First-principles data

1. Hf2ZrRh in P4/mmm, +1.6% uniaxial strain along [110]: HSEsol+SOC calculated band gap 0.00 eV
2. HfTiMoPd in #99: GAM calculated band gap 0.00 eV
3. La3PSe2 (0 0 1) surface in #71, 12.8 Å thick film: HSEsol calculated band gap 0.00 eV
4. zinc-blende AlP in F-43m: DD-r2SCANH calculated band gap 2.59 eV; vs experiment: band gap 2.45 eV (300 K, indirect absorption edge)
5. Re4TcC3 in #187: DFT (r2SCAN) calculated band gap 0.00 eV
6. EuAg5In in #62: DFT (r2SCAN) calculated band gap 0.00 eV
7. C27H29NO6S in #1: hybrid DFT (HSE06) calculated band gap 4.39 eV
8. C4H8N3O4P in #1: PBEsol+D3(BJ) calculated band gap 3.45 eV
9. Ti3MoW2Ge2Si in #38: hybrid DFT (HSE06) calculated band gap 0.00 eV
10. orthorhombic tridymite (silica) in #20, -0.5% biaxial strain parallel to (001): r2SCAN+rVV10 calculated band gap 6.29 eV; vs experiment: unstrained SiO2 (α-quartz, P3121): band gap 8.9 eV
11. Zr2Cr3Si in #63: DFT (r2SCAN) calculated band gap 0.00 eV
12. TaW2Nb in #6: optB86b-vdW calculated band gap 0.00 eV
13. K2LiAgSe2 in Ibam: hybrid DFT (HSE06) calculated band gap 2.33 eV
14. Be4IrGa in #216: MS2 (remark: doubtful: the gap is so narrow that the bands may be crossed or inverted) calculated band gap 0.09 eV
15. NaMgMoO4(OH) in #62: hybrid DFT (HSE06) calculated band gap 5.48 eV
16. InGa3BP5 in #160, -2.25% biaxial strain parallel to (11-20): hybrid DFT (HSE06) (remark: doubtful: the cell may not be fully relaxed) calculated band gap 0.84 eV
17. Fe2Pd9Sb in #123: DFT (r2SCAN) calculated band gap 0.00 eV
18. Na2CaHfSe4 in #10: hybrid DFT (HSE06) calculated band gap 1.66 eV
19. xenon in #229, P = 4.5 GPa: HSE06+D3 calculated band gap 7.51 eV; vs experiment: Xe (Fm-3m) at ambient pressure: optical gap 8.36 eV (n=1 exciton in VUV absorption)
20. WPt5 (10-10) surface in #155, 8.3 Å thick film: hybrid DFT (HSE06) calculated band gap 0.00 eV
21. Ti6MoFe in #139, +0.75% strain applied along the [001] axis: rMS-RPBEl calculated band gap 0.00 eV
22. SrCaRu2O8 in #164: hybrid DFT (HSE06) calculated band gap 2.51 eV
23. Bi4Ta3O14 in C2/c: hybrid DFT (HSE06) calculated band gap 0.00 eV
24. TiRuCN in #119: hybrid DFT (HSE06) calculated band gap 0.00 eV